| Element | First ionization energy (eV) |
|---|---|
| hydrogen | 13.60 |
| No | 6.63 |
| gallium | 6.00 |
| uranium | 6.19 |
| gold | 9.23 |
| terbium | 5.86 |